compound  symmetry  system  functional  remark  result  measured
monoclinic dibarium titanate  -  -  RPBE  -  average volume per atom 19.0 Å³/atom  volume = 17.61 Å³/atom (diffraction)
I4/mcm Cr5B3(112) on P63/mmc Li3As(10-10), fit 2  -  -  r²SCAN+rVV10 with HSE06 band edges  this method failed a lab check: a barrier's change between two metals on one substrate  Schottky barrier Φ$_{n}$ 0.0703 eV; Schottky barrier Φ$_{p}$ 1.01 eV  -
Ba$_{3}$Hf$_{2}$O$_{7}$  I4/mmm  T/K = 600  DFT-r2SCAN  -  lattice component of thermal conductivity (κ$_{l}$) 2.3 W/(m·K); lattice thermal conductivity without isotope scattering 2.3 W/(m·K); lattice thermal conductivity including grain-boundary scattering (100 nm grains) 1.9 W/(m·K); thermal diffusivity of the lattice 0.90 mm²/s; volumetric heat capacity at constant volume 2.50 MJ/(m³ K); heat-capacity-weighted relative anharmonic linewidth (% of phonon frequency) 6.8  -
BaCu$_{2}$GeSe$_{4}$  P3$_{1}$21  -  r²SCAN+rVV10 shifted to the HSE06 gap  -  long-wavelength index of refraction 2.78; high-frequency dielectric constant 7.72; refractive index at 589 nm 3.27; double refraction at long wavelengths 0.018; birefringence at 589 nm 0.009; direct-transition absorption onset at α = 1 × 10⁴ cm⁻¹ 1.71 eV  -
Tl2PuS3  P21/m  -  r²SCAN+rVV10  -  effective electron mass in the b direction 7.9 m_0; effective mass of electrons in the [101] direction 8.2 m_0  -
BaGeAs$_{2}$O$_{8}$  C2/m  -  DFT-HSE06  -  lowest ω$_{opt}$(Γ) (< 0 if imaginary) 54.66 cm^-1  -
YBiS$_{3}$  P2$_{1}$/m  -  r²SCAN+rVV10 shifted to the HSE06 gap  -  long-wavelength index of refraction 2.73; high-frequency dielectric constant 7.45; refractive index at 589 nm 2.98; double refraction at long wavelengths 0.241; birefringence at 589 nm 0.315; direct-transition absorption onset at α = 1 × 10⁴ cm⁻¹ 2.73 eV  -
Ag$_{2}$ZnScF$_{7}$  Imm2  -  DFT-r2SCAN  -  centre wavenumber of the strongest Raman band 78 cm^-1; percentage share of the strongest Raman line in the spectrum's area 18; Raman efficiency dS/dΩ of the most intense line 13 ×10⁻⁹ per cm per sr; total Raman efficiency S$_{tot}$ 76 ×10⁻⁹ per cm per sr; average electronic permittivity ε$_{el}$ 2.60  -
Pb$_{7}$Bi$_{4}$Te$_{13}$  P$\bar{1}$  -  r²SCAN+rVV10  -  bulk elastic modulus 32 GPa  -
CsMnPuI6  P312  -  r²SCAN+U+rVV10  -  magnetic moment 0.00 μB/atom  -
MnRhSe$_{2}$  Pmm2  T/K = 300  r²SCAN+rVV10  metallic, and in good metals electrons carry most of the heat; the lattice part leaves out scattering by electrons, so may be too high  a-axis phonon thermal conductivity κ$_{ph}$ 3.5 W/(m·K); lattice thermal conductivity along the b axis 2.6 W/(m·K); LTC along the c-axis 1.1 W/(m·K)  -
Mg3Zn2In2  C2/m  -  DFT-r2SCAN  -  abs(C$_{Q}$) for In 132 MHz; position of the highest-frequency peak in the indium NQR spectrum 22.0 MHz  -